First-principles data

Crystal; Symmetry; Theory; S_vib(50 K) [J/(mol K)]; S_vib(100 K) [J/(mol K)]; S_vib(200 K) [J/(mol K)]; S_vib(298 K) [J/(mol K)]; S_vib(600 K) [J/(mol K)]; S_vib(1000 K) [J/(mol K)]; experimental value
Ga2AlTe3; C2/m; r²SCAN+rVV10; 40.2; 96.0; 178.8; 233.4; 334.8; 410.4; -
FeAsP; Pmn21; r²SCAN; 1.8; 11.7; 39.3; 62.7; 110.7; 147.9; -
CsTi2Cl7; P21/m; r²SCAN+U+rVV10; 54; 136; 265; 354; 521; 647; -
vanadium monoxide (VO); Pmmn; r²SCAN+U; 0.8; 5.2; 20.0; 34.0; 64.4; 89.0; VO (Fm-3m): standard entropy = 39 J/(mol K) (298 K, quoted from the tables of Robie)
SrNi2P2; I4/mmm; r²SCAN; 14.5; 49.5; 110.0; 153.5; 236.5; 299.5; -
Y3CuSiS7; P63; r²SCAN; 26; 97; 233; 334; 529; 679; -
Nb6AlTe; Pm-3; r²SCAN; 18.4; 78.4; 184.8; 257.6; 392.8; 493.6; -
CuC2NH2Br; P-1; r²SCAN+rVV10; 23.8; 56.0; 102.9; 136.5; 211.4; 281.4; -
Y2GaSbO7; Imma; r²SCAN; 11; 46; 132; 207; 372; 505; -
magnesium sulfide (MgS); R3m; r²SCAN; 3.8; 13.4; 34.0; 50.4; 82.8; 107.8; MgS (Fm-3m): standard entropy = 12.03 cal/(mol K) (298 K)
Ba4Mn3ZrO12; R-3m; r²SCAN+U; 34; 116; 286; 428; 734; 978; -
CrTeSe4; P2/m; r²SCAN+rVV10; 25.8; 78.6; 162.6; 218.4; 320.4; 396.0; -